Calculated properties

* W2Si3O12 [P1]: r2SCAN density 4.31 g/cm³, energy above competing phases 31 meV/atom, cohesive energy 6.42 eV/atom
* amorphous O-La (40 at.% La, balance O), point defect Sr_La, avg. over sites: HSE06 (remark: this method failed its lab check; a learned potential made the glass) transition level above valence band (0/-1) 0.81 eV, transition level below conduction band (0/-1) 3.95 eV
* Ca₄AuGa₃ [No. 25]: r2SCAN formation energy -0.59 eV per atom
* Ni₄GeSi₃(010) surface [No. 31], 10.4 Å thick film: HSE06 theoretical band gap 0.00 eV
* CuAu-type copper indium sulfide, (001) biaxial strain, ε = -0.5%: BEEF-vdW lowest optical phonon at the zone centre (negative if imaginary) 63.05 cm⁻¹
* Zr5Nb [P-62m]: r2SCAN electrons per atom (filled shells, Zr 4d) 3.1, band centre from the Fermi level (filled shells, Zr 4d) -1.69 eV, electrons per atom (filled shells, Nb 4d) 4.3, band centre from the Fermi level (filled shells, Nb 4d) -1.67 eV
* WRu2Pt [P4/mmm]: BEEF-vdW lowest optical phonon at the zone centre (negative if imaginary) 37.70 cm⁻¹
* CsK₂TcBr₈ [No. 10]: r2SCAN+rVV10 shifted to the HSE06 gap electronic permittivity 22.5, birefringence at long wavelengths 5.716, birefringence at 589 nm 2.162, onset of direct absorption at 1 per μm 0.78 eV, theoretical onset above band gap 0.01 eV
* LiTaF₆ (lithium hexafluorotantalate) [No. 148], (011̄2) slab, F termination above 2 F, from the bulk band edges: HSE06 surface ionization energy 12.11 eV
* TiPt [No. 166]: MEAM (force field) volume 15.9 Å³ per atom [experimental value: TiPt (Pm-3m): volume = 16.26 Å³/atom (diffraction)]
* YSb₂O₄Cl [No. 123]: PBEsol volume 15.2 Å³ per atom
* 4H-SnS2 [P63mc], Pb substituting for Sn, 1 in 8: DD-r2SCANH theoretical widest gap near the Fermi level 1.451 eV, theoretical gap between filled and empty levels 1.451 eV [experimental value: undoped SnS2 (4-layer polytype, P63mc): band gap = 2.22 eV (optical absorption)]
* EuAl₃(BO₃)₄ (europium aluminum borate) [No. 5]: r2SCAN and HSE06 highest polar longitudinal frequency 1485 cm-1
* Sr3Zn2In4 [C2/m], (001) surface, ending in In over Zn: r2SCAN surface energy 0.52 J/m²
* Na₃AgZr₂Se₆ [No. 12]: r2SCAN electron mass (along b) 0.68 m_e, electron mass (at 17° from [101]) 0.74 m_e, electron mass (at 15° from [10−1]) 1.7 m_e
* La2Mg4RhIr [Amm2]: r2SCAN electrons per atom (filled shells, La 5d) 2.6, band centre from the Fermi level (filled shells, La 5d) -2.04 eV, electrons per atom (filled shells, La 4f) 0.2, band centre from the Fermi level (filled shells, La 4f) -1.52 eV, electrons per atom (filled shells, Rh 4d) 8.7, band centre from the Fermi level (filled shells, Rh 4d) -2.21 eV
* CsK₂ScI₆ [No. 146]: r2SCAN+rVV10 energy above hull 74 meV/atom, cohesive energy 3.11 eV/atom, density 3.57 g/cm³, formation energy with spin-orbit coupling -1.543 eV/atom
* CdHgTe₂ [No. 8]: Stillinger-Weber (force field) volume 33.8 Å³ per atom
* ZrPt₂S₃Se₃ [No. 156]: rVV10 volume 21.7 Å³ per atom
* Z-phase NbCrN, ε_[001] = -2%, uniaxial: r2SCAN density of states within about 0.2 eV of the Fermi level 0.369 states/eV per atom, energy relative to the unstrained cell 6.948 meV/atom, uniaxial stress, positive in tension -10.18 GPa
* CaPd₂Si₂ [No. 139]: r2SCAN root mean square Fermi speed 0.61 ×10⁶ m/s, coupling weighted logarithmic mean phonon energy 17 meV, coupling weighted root mean square phonon energy 24 meV, lambda times mean square phonon energy 270 meV², phonon energy below which half of lambda lies 15 meV, highest phonon energy 47 meV
* La₄SiSbSe₂ [No. 10]: r2SCAN+rVV10 wavelength (dip in reflectance) 620 nm, reflectance (dip in reflectance) 29 %
* RhPt [No. 221]: PBEsol density of states within about 0.2 eV of the Fermi level 1.654 states/eV per atom, mean Fermi velocity 3.280 10⁵ m/s
* amorphous Te₀.₅₂₃₈Ge₀.₃₈₁Sb₀.₀₉₅₂: r2SCAN+rVV10 (remark: a learned potential made the glass; this method failed its lab check; its conductivities tend to be low) Allen-Feldman thermal conductivity (600 K) 0.171 W/(m K)
* Ra₂GdMoO₆ [No. 139]: r2SCAN+U shifted to the HSE06 gap theoretical onset above band gap 1.82 eV, onset of direct absorption at 10 per μm 3.08 eV, direct absorption at 589 nm 0.12 per μm, efficiency of an ideal solar cell 0.5 μm thick by direct absorption 4.3 %
* amorphous O-In-Ga-Zn (14.3 at.% In, 14.3 at.% Ga and 14.3 at.% Zn, balance O), point defect B_Ga, avg. over sites: r2SCAN (remark: the same calculation in HSE06 failed its lab check; a learned potential made the glass) transition level above valence band (+1/0) -0.13 eV
* crystalline Hf3NbN4 on amorphous ZrO2 with 7 O/nm² between them: r2SCAN with HSE06 band edges (remark: a learned potential made the glass; doubtful) hole barrier 3.425 eV
* NbTi₂Te₆ [No. 12], isolated sheet, 1 monolayer: MS-PBEl density of states within about 0.2 eV of the Fermi level 0.555 states/eV per atom
* TiP₂O₆F₂ [No. 164], isolated sheet, 3-layer slab: HISS surface ionization energy 9.84 eV
* Ga₂V₂S₅ [No. 164]: r2SCAN net magnetic moment 0.00 μB per atom
* WMnB [No. 62]: r2SCAN + SOC spin magnetisation 0.70 T
* TiNbW₂Al₁₂ [No. 47]: r2SCAN+SOC density of states within about 0.4 eV of the Fermi level 0.328 states/eV per atom